Computed values

- monoclinic Sr(ClO2)(IO3) (Cm, monoclinic): GW (G0W0@r2SCAN) computed band-gap energy 5.2 eV
- cubic SrCl2, under 1 GPa: PBE0@PBE computed band-gap energy 7.6 eV [expt.: SrCl2 (Fm-3m) at ambient pressure: band gap 7.5 eV]
- monoclinic Ag2CuAsS4 (Pc, monoclinic): HSE06 hybrid DFT computed band-gap energy 1.4 eV
- cubic NaLi2Bi (Fm-3m, cubic): r2SCAN meta-GGA computed band-gap energy 0.8 eV
- Si2H2BrCl (Pm), start: r²SCAN: GW (G0W0@r2SCAN) computed band-gap energy 4.6 eV
- B2 MgLu: DFT (PBEsol) computed band-gap energy 0.0 eV
- cubic KCaF3 (Pm-3m, cubic): r2SCAN meta-GGA computed band-gap energy 7.1 eV [expt.: KCaF3 (Pnma): band gap 10.86 eV]
- trigonal GdScWO6 (P321, trigonal): PBE0 computed band-gap energy 5.4 eV
- cubic TlCl (Fm-3m, cubic): r2SCAN meta-GGA computed band-gap energy 2.7 eV [expt.: TlCl (Pm-3m): band gap 3.2 eV (single crystal, luminescence excitation spectra)]
- tetragonal AlBP2 (P-4m2, tetragonal): HSEsol computed band-gap energy 1.2 eV
- rhombohedral YSc6N7 (R-3m, rhombohedral), (0001) biaxial strain, ε = -1%: DFT (PBEsol) computed band-gap energy 0.0 eV
- hexagonal RbAlSiO4 (P63, hexagonal): HSE06 hybrid DFT computed band-gap energy 6.4 eV
- rock-salt KI: DFT (PBE) computed band-gap energy 3.9 eV [expt.: band gap 6.3 eV]
- Lu3TaO7 (R3m): r2SCANh computed band-gap energy 5.1 eV
- InSBr (P21/m): r2SCAN meta-GGA computed band-gap energy 2.4 eV
- RbO3Cl (R3m): GW (G0W0@PBEsol) computed band-gap energy 8.7 eV
- monoclinic SrTeO4 (P2/c, monoclinic): HSE06 hybrid DFT computed band-gap energy 3.9 eV
- chalcopyrite NaPN2 (I-42d): HSE06 hybrid DFT computed band-gap energy 6.2 eV
- CsYbCl3 (Pm-3m): r2SCAN+rVV10 computed band-gap energy 1.0 eV
- rhombohedral ordered PbTe0.5Se0.5 (R-3m, rhombohedral): HSE06 hybrid DFT computed band-gap energy 0.9 eV [expt.: PbTe0.5Se0.5 (alloy, Fm-3m): band gap 0.3 eV (300 K, optical gap)]
- rhombohedral Al4C3 (R-3m), at 8 GPa: WC computed band-gap energy 1.2 eV [expt.: Al4C3 (R-3m) at ambient pressure: band gap 2.0 eV (approximate value)]
- orthorhombic Cs2HfO3 (Cmcm, orthorhombic): G0W0 with spin-orbit coupling computed band-gap energy 6.2 eV
- Cs2PbCdCl6 (P4/mmm): DFT (PBEsol) computed band-gap energy 1.0 eV
- hexagonal W2VN3 (P-6m2, hexagonal): r2SCAN meta-GGA computed band-gap energy 0.0 eV